First-principles data

[r²SCAN+rVV10] P4/nmm CuMnAs(001) on F-43m CdS(100) (remark: this method failed a lab check: work of separation): work of separation = 2.17 J m⁻²
[DFT-r2SCAN] TiNiRhIn (I-4m2): intensity reflection coefficient at 450 nm = 51 %, intensity reflection coefficient at 550 nm = 58 %, intensity reflection coefficient at 633 nm = 52 %, intensity reflection coefficient at 650 nm = 52 %
[DFT-r2SCAN] K3NbF8 (P63mc): E above hull = 0.0 meV/atom, E_coh per atom = 4.65 eV per atom, mass density = 3.29 g/cm3
[DFT-r2SCAN] MoRh5Ga4 (P4/mmm): average volume per atom = 13.7 A^3/atom
[r²SCAN+rVV10] rhombohedral Bi (R-3m): direction-averaged coefficient of linear thermal expansion (CLTE) at room temperature = 12.5 ppm/°C, mean linear CTE at room temperature (full QHA) = 14.2 ppm/°C, mean Gruneisen coefficient γ(300 K) = 0.99, thermal pressure coefficient at room temperature = 1.1 MPa/K, ZPE-induced relative change in equilibrium volume = 0.14 % of volume, mean atomic volume Vat (T = 300 K) = 35.91 A^3/atom; vs lab value: linear thermal expansion coefficient = 13.4 10⁻⁶/K (α-As type), Grüneisen parameter = 1.1, volume = 35.39 Å³/atom (diffraction)
[DFT-r2SCAN] Mn2FeInN (P4/mmm): shear modulus of elasticity = 69.9 GPa, elastic modulus = 176 GPa, transverse contraction ratio = 0.26, mass density = 7.51 g/cm3, bulk modulus under hydrostatic loading = 120 GPa, A^U = 0.20
[r²SCAN+SOC] Lu2Ti2O7 (C2/m), electrons (remark: The electrons are so heavy that they may hop rather than move in bands, which the calculation assumes): thermoelectric power (TEP) at room temperature with doping of 1e+18 per cubic centimetre = -771 μV/K, thermoelectric power (TEP) at room temperature with doping of 1e+19 per cubic centimetre = -572 μV/K, thermoelectric power (TEP) at room temperature with doping of 1e+20 per cubic centimetre = -375 μV/K, thermoelectric power (TEP) at room temperature with doping of 1e+21 per cubic centimetre = -187 μV/K
[DFT-HSE06] hexagonal La2O3 (P-3m1), N on O's site next to a vacancy of O (remark: N_O–v_O(+6) has rearranged away from the named sites; N_O–v_O(+6) may not be converged; a level of N_O–v_O may be missing): total magnetic moment in charge state +6 = 1 Bohr magnetons
[DFT-HSE06] a-AlN (atomic ratio Al:N = 50:50), vacant N site, mean over sites (remark: this method missed its lab check in oxides; a learned potential made the glass; only 3 of 6 sites gave a value; often inside a band): vertical charge transition level above the VBM, charge 0 to -1 = 3.87 eV, vertical charge transition level below the CBM, charge 0 to -1 = -0.27 eV
[r²SCAN+rVV10] Ga2Se2S (Imm2): shear modulus of elasticity = 24.3 GPa, elastic modulus = 60.1 GPa, transverse contraction ratio = 0.24, mass density = 4.62 g/cm3, bulk modulus under hydrostatic loading = 36.9 GPa, A^U = 1.3
[SCAN+rVV10] Ti (P6/mmm): electronic density of states near the Fermi level (within about 0.2 eV) = 0.869 states/eV per atom, average vF = 2.201 10⁵ m/s
[r²SCAN+U] Sr2TaMoO6 (001) surface (I4/m), top layer Sr2O2, then TaMoO4, from the bulk band edges: E_vac − E_CBM = 0.32 eV